Au₂ZnGeTe₄ (I-4, No. 82) by DFT-PBEsol (remark: without LO-TO splitting) => highest zone-center phonon frequency 206 cm-1
Sn₃Si₂Ge (Imm2, No. 44), under biaxial strain of -1.5% in the (001) plane, other dimensions fixed by PBE0-1/3 (remark: without LO-TO splitting) => highest zone-center phonon frequency 417 cm-1
MgGe₂O₅ (Cmcm, No. 63) by PET-OMat-S+D3(BJ) (machine-learned potential) (remark: without LO-TO splitting) => highest zone-center phonon frequency 829 cm-1
YAgSeS (P3m1, No. 156) by SevenNet-0 (machine-learned potential) (remark: without LO-TO splitting) => highest zone-center phonon frequency 295 cm-1
SrBiFeO₄ (P2₁/m, No. 11) by r2SCAN+U (remark: has imaginary modes; without LO-TO splitting) => highest zone-center phonon frequency 691 cm-1
RbLi₂YCl₆ (R-3, No. 148) by DFT-r2SCAN (remark: without LO-TO splitting) => highest zone-center phonon frequency 320 cm-1
InGa₄AlSb₆ (P3m1, No. 156), uniaxially strained by -4.5% along [11-20] by DFT-PBEsol (remark: without LO-TO splitting) => highest zone-center phonon frequency 324 cm-1
LaCu₂O₄ (I4₁/a, No. 88) by DFT-r2SCAN (remark: without LO-TO splitting) => highest zone-center phonon frequency 612 cm-1
MgSO₄ (I-4, No. 82) by HISS (remark: without LO-TO splitting) => highest zone-center phonon frequency 1223 cm-1; vs measured: MgSO4 (Pnma): highest zone-centre phonon = 1256 cm⁻¹ (powder, Raman spectroscopy)
GeSi₅C₆ (P-4m2, No. 115) by DFT-PBEsol (remark: without LO-TO splitting) => highest zone-center phonon frequency 922 cm-1
tetradymite-type Sb₂SeTe₂ (R-3m, No. 166), sheared by +4.5% between the [1-100] and [0001] axes by DFT (LDA) (remark: without LO-TO splitting) => highest zone-center phonon frequency 181 cm-1; vs measured: unstrained Sb2SeTe2 (rhombohedral tetradymite-type, R-3m): highest zone-centre phonon = 168 cm⁻¹ (300 K, polarised micro-Raman)
MoRh₂ (Cmcm, No. 63) by DFT-HSE06 (remark: without LO-TO splitting) => highest zone-center phonon frequency 246 cm-1
SrCa₃Rh (Pm-3m, No. 221) by DFT-PBEsol (remark: without LO-TO splitting) => highest zone-center phonon frequency 193 cm-1
MnGaAlO₄ (Cmcm, No. 63) by r2SCAN+U (remark: without LO-TO splitting) => highest zone-center phonon frequency 800 cm-1
Sc₃AsS₂ (Immm, No. 71) by DFT-HSE06 (remark: without LO-TO splitting) => highest zone-center phonon frequency 310 cm-1
Al₂In₂PAsSb₂ (Cm, No. 8), -1.5% strain along [100], no Poisson relaxation by DFT-HSE06 (remark: without LO-TO splitting) => highest zone-center phonon frequency 366 cm-1